Simulation summary

Formula; Space group; System; experiment; Functional; Remark; Result
Fr2NaCdF6; Fm-3m; -; -; r2SCAN; -; "Im ε_inter at ħω = 3 eV 0.00; Im ε_inter at ħω = 5 eV 0.00"
ordered Mg0.2Cd0.8O; I-4; at a temperature of 300 K; -; r2SCAN; -; "phonon thermal conductivity 7.7 W/(m K); κ_lat without phonon-isotope scattering 7.8 W/(m K); lattice thermal conductivity κ_L for 100 nm grains 4.1 W/(m K); lattice heat diffusivity 3.4 mm²/s; C_V 2.24 MJ/(m³ K); anharmonic linewidth/frequency (heat-capacity-weighted, %) 1.3"
Ca3Pt3Ge (calcium platinum germanide); C2/m; -; -; r2SCAN; -; "Im ε_inter at ħω = 3 eV 10; Im ε_inter at ħω = 5 eV 5.4"
Bi2OS2; Ibam; -; -; r2SCAN+D3(BJ); -; "average electronic part of the relative permittivity 10.77; static refractive index n(0) averaged over directions 3.282"
intermetallic MnRh5Ag2; I4/mmm; -; -; HSE06; not the ground state; magnetic moment per atom 0.5 Bohr magnetons per atom
Pt2CrS6 (platinum chromium sulfide); C2/m; -; -; r2SCAN+rVV10; -; "electronic density of states N(E_F) with SO coupling 0.36 per eV per atom; E_coh (SOC) 4.21 eV atom⁻¹"
FrPuSbO6; Imma; -; -; r2SCAN+U; -; magnetic moment per atom 0.0 Bohr magnetons per atom
Be4Zn4S7Se; P3m1; -; -; r2SCAN+SOC; -; ΔE_f -1.0 eV atom⁻¹
CuSnVS4; Imma; -; -; r2SCAN; -; ΔE_f -0.8 eV atom⁻¹
LaScGeO5; C2/c; -; -; WC; -; conduction-band effective mass 0.50 m0
AgCoF5 (silver cobalt fluoride); C2/c; (1 1 0) face, terminated by a half layer of F, with F and F beneath, from the bulk band edges; -; r2SCAN+U; -; surface electron affinity (EA) 8.4 eV
KCdCl3 (potassium trichlorocadmate); Pnma; -; -; r2SCAN and r2SCAN+rVV10; -; static dielectric constant 7
intermetallic Hf3IrCu2; P-3m1; -; -; r2SCAN; -; DOS at E_F 0.72 per eV per atom
K3La3PaS8 (potassium lanthanum protactinium sulfide); R-3m; -; -; r2SCAN+rVV10; -; μ_0M 0.026 T
SrNiRuAs2 (strontium nickel ruthenium arsenide); I-4m2; -; -; r2SCAN; -; "Fermi-level DOS projected onto Sr 4d orbitals (per eV per Sr atom) 0.46; Fermi-level DOS projected onto Ni 3d orbitals (per eV per Ni atom) 0.65; Fermi-level DOS projected onto Ru 4d orbitals (per eV per Ru atom) 1.04; Fermi-level DOS projected onto As 4s orbitals (per eV per As atom) 0.025; Fermi-level DOS projected onto As 4p orbitals (per eV per As atom) 0.38"
RhSnS (rhodium tin sulfide); P21/c; -; -; strained cells' levels (r2SCAN, without spin-orbit coupling); -; deformation potential constant for holes 1.4 eV
full-Heusler Ru2MnSn (1 0 0); -; terminated by a half layer of Ru, with MnSn beneath; -; r2SCAN; -; mean in-plane tensile surface stress 0.7 N/m
CdSn3O4 (cadmium tin oxide); P4mm; lattice parameters set to MgSn3O4 values; -; LDA; doubtful: the gap is so narrow that the bands may be inverted; conduction-band effective mass 0.84 m0
intermetallic Pt3Ag2 (1 1 0); I4/mmm; 7.8 Å thick film; -; TASK; -; density of states within about 0.2 eV of the Fermi energy 0.747 states/eV per atom
BaPd(IO3)4; P1; -; -; B3LYP; -; ΔE_f -0.6 eV atom⁻¹
Sc2ZnGe2 (scandium zinc germanide); P4/mbm; -; -; r2SCAN; -; "G-modulus 60.5 GPa; elastic modulus (E) 150 GPa; transverse contraction ratio 0.24; mass density 5.51 g/cm³; inverse volume compressibility 94.5 GPa; A_U 0.71"
Mg4Se3S; R3m; electrons; -; HSE06+SOC; -; "S at carrier concentration 1e+18 cm⁻³ and T = 600 K -392 μV/K; S at carrier concentration 1e+19 cm⁻³ and T = 600 K -203 μV/K; S at carrier concentration 1e+20 cm⁻³ and T = 600 K -68 μV/K"
Cd4Hg3S5Se2; Cm; Cl substituting for Se (next to 3 Cd and 1 Hg), 1 in 6; -; r2SCAN; -; substitutional energy -0.2 eV
intermetallic Sc3RuAl2; P4/mmm; -; -; r2SCAN; -; "absolute value of eQV_zz/h at the aluminum nucleus 1.47 MHz; highest NQR transition frequency for Al 0.442 MHz"
As substituting for Si at the interface between Ti3SiC2(0001) and 4H-SiC(0001); -; 3.05×10¹⁴ cm⁻²; -; r2SCAN; "the cell has a built-in field; a lone dopant may differ; an idealized interface; this method failed its lab check on Si and Ge"; "n-type Schottky barrier height 0.54 eV; Schottky barrier height for holes 2.06 eV"
Rb5PuO6 (rubidium plutonium oxide); C2/m; -; -; r2SCAN; -; site-projected magnetic moment of Pu 1.21 μB
FeB (iron monoboride); Cmcm; under +2.25% shear between [100] and [001]; unstrained FeB (Pnma): ordered moment 1.1 μB (for Fe, 4 K, magnetisation); HSE06; doubtful: the cell isn't fully relaxed; "density of states within about 0.2 eV of the Fermi energy 0.317 states/eV per atom; DOS spin polarization near E_F -4.60 %; highest spin magnetic moment among all atomic sites 2.904 μB; strain energy per atom 1.998 meV atom⁻¹; shear stress 3.739 GPa"
Hf4SnSe10 (hafnium tin selenide); C2/m; neutral interstitial Sn (Sn_{i}), simulation box of 30 atoms; -; r2SCAN+D3(BJ); -; maximum host-atom displacement 0.299 Å
ZnMnIrO6 (zinc manganese iridium oxide); P-31c; at a temperature of 600 K; -; r2SCAN+U; -; "frequency at 50% cumulative lattice thermal conductivity 66 1/cm; frequency at 90% cumulative lattice thermal conductivity 183 1/cm"
CoNiSi2 (cobalt nickel silicide); P21; -; -; PBEsol; -; atomic volume 11 Å^3/atom
montroydite (mercury oxide); -; (010) plane strained biaxially by -2.4%, remaining dimensions unchanged; -; HSE06+D3; -; "computed lowest direct bandgap 3.101 eV; strain energy per atom 8.036 meV atom⁻¹; half-trace of the in-plane stress tensor (compression negative) -3.175 GPa"
Sc3Te (scandium telluride); Pnma; -; -; r2SCAN; -; atomic volume 24 Å^3/atom